copper(II) hydrogen sulfate (Cu(HSO$_{4}$)$_{2}$) (P2$_{1}$/c, monoclinic) by r2SCAN+U → Curie point T$_{c}$ 2.9 K, magnetic ordering temperature in the mean-field approximation 4.0 K, paramagnetic Curie–Weiss temperature 4.0 K, width of the magnon spectrum 4.1 meV, spin wave stiffness parameter D$_{sw}$ 9.8 meV Å², magnetic exchange stiffness (A$_{ex}$) 0.03 pJ/m
GdScCCl$_{2}$ (P3m1, trigonal) by r2SCAN+rVV10 → Curie point T$_{c}$ 7.5 K, magnetic ordering temperature in the mean-field approximation 17 K, paramagnetic Curie–Weiss temperature 17 K, width of the magnon spectrum 1.9 meV
Sr$_{3}$NiFe$_{2}$O$_{9}$ (strontium nickel iron oxide) (P-3m1, trigonal) by DFT-r2SCAN → Curie point T$_{c}$ 682 K, magnetic ordering temperature in the mean-field approximation 819 K, paramagnetic Curie–Weiss temperature 819 K, width of the magnon spectrum 174 meV
NiRuTeO$_{6}$ (P-31c, trigonal) by DFT-r2SCAN → Curie point T$_{c}$ 314 K, magnetic ordering temperature in the mean-field approximation 465 K, width of the magnon spectrum 218 meV
BiSnMoO6 (P42nm) by r2SCAN+U → Curie point T$_{c}$ 21 K, magnetic ordering temperature in the mean-field approximation 29 K, paramagnetic Curie–Weiss temperature 29 K, width of the magnon spectrum 33 meV, spin wave stiffness parameter D$_{sw}$ 71 meV Å², magnetic exchange stiffness (A$_{ex}$) 0.24 pJ/m
Li$_{4}$CuNi$_{3}$O$_{8}$ (lithium copper nickel oxide) (C2/m, monoclinic) by r2SCAN+U → Curie point T$_{c}$ 17 K, magnetic ordering temperature in the mean-field approximation 25 K, paramagnetic Curie–Weiss temperature 2.9 K, width of the magnon spectrum 26 meV, spin wave stiffness parameter D$_{sw}$ 81 meV Å², magnetic exchange stiffness (A$_{ex}$) 0.24 pJ/m
CoReF$_{6}$ (cobalt rhenium fluoride) (R-3, rhombohedral) by r2SCAN+U → Curie point T$_{c}$ 118 K, magnetic ordering temperature in the mean-field approximation 164 K, paramagnetic Curie–Weiss temperature -169 K, width of the magnon spectrum 29 meV
vanadium borate (VBO$_{3}$) (P2$_{1}$/m, monoclinic) by r2SCAN+U → Curie point T$_{c}$ 30 K, magnetic ordering temperature in the mean-field approximation 46 K, paramagnetic Curie–Weiss temperature 46 K, width of the magnon spectrum 23 meV, spin wave stiffness parameter D$_{sw}$ 21 meV Å², magnetic exchange stiffness (A$_{ex}$) 0.36 pJ/m [experimental value: VBO3 (calcite type, R-3c): Curie temperature = 32.5 K]
K$_{3}$MoF$_{7}$ (potassium molybdenum fluoride) (Cm, monoclinic) by r2SCAN+U → Curie point T$_{c}$ 0.19 K, magnetic ordering temperature in the mean-field approximation 0.33 K, paramagnetic Curie–Weiss temperature 0.33 K, width of the magnon spectrum 0.18 meV
intermetallic Mo$_{2}$Co$_{3}$Ga (P6$_{3}$/mmc, hexagonal) by DFT-r2SCAN → Curie point T$_{c}$ 1020 K, magnetic ordering temperature in the mean-field approximation 1750 K, paramagnetic Curie–Weiss temperature 1750 K, width of the magnon spectrum 673 meV
PtCrHfO6 (P42nm) by DFT-r2SCAN → Curie point T$_{c}$ 70 K, magnetic ordering temperature in the mean-field approximation 97 K, paramagnetic Curie–Weiss temperature 97 K, width of the magnon spectrum 55 meV, spin wave stiffness parameter D$_{sw}$ 87 meV Å², magnetic exchange stiffness (A$_{ex}$) 0.71 pJ/m
NaSr$_{3}$MoO$_{6}$ (sodium strontium molybdenum oxide) (C2/c, monoclinic) by r2SCAN+U → Curie point T$_{c}$ 7.5 K, magnetic ordering temperature in the mean-field approximation 9.7 K, paramagnetic Curie–Weiss temperature 9.7 K, width of the magnon spectrum 8.5 meV, spin wave stiffness parameter D$_{sw}$ 30 meV Å², magnetic exchange stiffness (A$_{ex}$) 0.08 pJ/m
intermetallic Ni$_{3}$Ir$_{2}$Pt$_{2}$ (C2/m, monoclinic) by DFT-r2SCAN → Curie point T$_{c}$ 368 K, magnetic ordering temperature in the mean-field approximation 502 K, paramagnetic Curie–Weiss temperature 450 K, width of the magnon spectrum 883 meV
Ni$_{2}$PdF$_{6}$ (nickel palladium fluoride) (P-31m, trigonal) by r2SCAN+U → Curie point T$_{c}$ 152 K, magnetic ordering temperature in the mean-field approximation 196 K, paramagnetic Curie–Weiss temperature -182 K, width of the magnon spectrum 79 meV, spin wave stiffness parameter D$_{sw}$ 345 meV Å², magnetic exchange stiffness (A$_{ex}$) 2.6 pJ/m
SrPdRuO$_{6}$ (strontium palladium ruthenium oxide) (P312, trigonal) by DFT-r2SCAN → Curie point T$_{c}$ 74 K, magnetic ordering temperature in the mean-field approximation 96 K, paramagnetic Curie–Weiss temperature 96 K, width of the magnon spectrum 41 meV
KPt(PO$_{4}$)$_{2}$ (P-3, trigonal) by DFT-r2SCAN → Curie point T$_{c}$ 33 K, magnetic ordering temperature in the mean-field approximation 72 K, paramagnetic Curie–Weiss temperature 72 K, width of the magnon spectrum 64 meV
vanadium(III) oxyfluoride (VOF) (Pnma, orthorhombic) by r2SCAN+U → Curie point T$_{c}$ 63 K, magnetic ordering temperature in the mean-field approximation 87 K, paramagnetic Curie–Weiss temperature 87 K, width of the magnon spectrum 44 meV, spin wave stiffness parameter D$_{sw}$ 37 meV Å², magnetic exchange stiffness (A$_{ex}$) 1.0 pJ/m [experimental value: VOF (rutile, P42/mnm): Curie-Weiss temperature = -10 K]
gadolinium chromium borate (GdCr$_{3}$(BO$_{3}$)$_{4}$) (R32, rhombohedral) by r2SCAN+U → Curie point T$_{c}$ 22 K, magnetic ordering temperature in the mean-field approximation 27 K, paramagnetic Curie–Weiss temperature 18 K, width of the magnon spectrum 8.2 meV, spin wave stiffness parameter D$_{sw}$ 13 meV Å², magnetic exchange stiffness (A$_{ex}$) 0.43 pJ/m
SrMn5Cl12 (C2/m) by r2SCAN+U+rVV10 → Curie point T$_{c}$ 14 K, magnetic ordering temperature in the mean-field approximation 24 K, paramagnetic Curie–Weiss temperature 19 K, width of the magnon spectrum 4.0 meV
RaReF6 (R-3m) by DFT-r2SCAN → Curie point T$_{c}$ 0.38 K, magnetic ordering temperature in the mean-field approximation 0.60 K, paramagnetic Curie–Weiss temperature 0.60 K, width of the magnon spectrum 0.20 meV, spin wave stiffness parameter D$_{sw}$ 0.28 meV Å², magnetic exchange stiffness (A$_{ex}$) 0.00 pJ/m
AgTcH$_{2}$F$_{8}$ (P-1, triclinic) by r2SCAN+rVV10 → Curie point T$_{c}$ 8.3 K, magnetic ordering temperature in the mean-field approximation 14 K, paramagnetic Curie–Weiss temperature 14 K, width of the magnon spectrum 7.8 meV, spin wave stiffness parameter D$_{sw}$ 12 meV Å², magnetic exchange stiffness (A$_{ex}$) 0.06 pJ/m
MgCoO(PO$_{4}$) (P-1, triclinic) by r2SCAN+U → Curie point T$_{c}$ 168 K, magnetic ordering temperature in the mean-field approximation 846 K, paramagnetic Curie–Weiss temperature -887 K, width of the magnon spectrum 108 meV
Ba3Ru2O7 (I4/mmm) by DFT-r2SCAN → Curie point T$_{c}$ 307 K, magnetic ordering temperature in the mean-field approximation 684 K, paramagnetic Curie–Weiss temperature 684 K, width of the magnon spectrum 451 meV
VH$_{2}$P$_{3}$O$_{10}$ (P2$_{1}$/c, monoclinic) by r2SCAN+U → Curie point T$_{c}$ 1.7 K, magnetic ordering temperature in the mean-field approximation 2.8 K, paramagnetic Curie–Weiss temperature 2.8 K, width of the magnon spectrum 1.5 meV, spin wave stiffness parameter D$_{sw}$ 2.8 meV Å², magnetic exchange stiffness (A$_{ex}$) 0.01 pJ/m
CrO(AsO$_{4}$) (P2$_{1}$/c, monoclinic) by r2SCAN+U+rVV10 → Curie point T$_{c}$ 22 K, magnetic ordering temperature in the mean-field approximation 30 K, paramagnetic Curie–Weiss temperature 30 K, width of the magnon spectrum 25 meV, spin wave stiffness parameter D$_{sw}$ 48 meV Å², magnetic exchange stiffness (A$_{ex}$) 0.25 pJ/m
Ta$_{2}$Ni$_{3}$Si (tantalum nickel silicide) (P6$_{3}$/mmc, hexagonal) by DFT-r2SCAN → Curie point T$_{c}$ 439 K, magnetic ordering temperature in the mean-field approximation 578 K, paramagnetic Curie–Weiss temperature 574 K, width of the magnon spectrum 754 meV
Ag2Zn2F7 (Fd-3m) by DFT-r2SCAN → Curie point T$_{c}$ 123 K, magnetic ordering temperature in the mean-field approximation 183 K, paramagnetic Curie–Weiss temperature 183 K, width of the magnon spectrum 260 meV
Nb6FeGa2 (P-62m) by DFT-r2SCAN → Curie point T$_{c}$ 99 K, magnetic ordering temperature in the mean-field approximation 142 K, paramagnetic Curie–Weiss temperature 142 K, width of the magnon spectrum 145 meV
yttrium chromate(V) (YCrO$_{4}$) (P2$_{1}$/c, monoclinic) by r2SCAN+U → Curie point T$_{c}$ 15 K, magnetic ordering temperature in the mean-field approximation 21 K, paramagnetic Curie–Weiss temperature 21 K, width of the magnon spectrum 18 meV, spin wave stiffness parameter D$_{sw}$ 32 meV Å², magnetic exchange stiffness (A$_{ex}$) 0.18 pJ/m [experimental value: YCrO4 (I41/amd): Curie temperature = 9.2 K (by magnetic susceptibility)]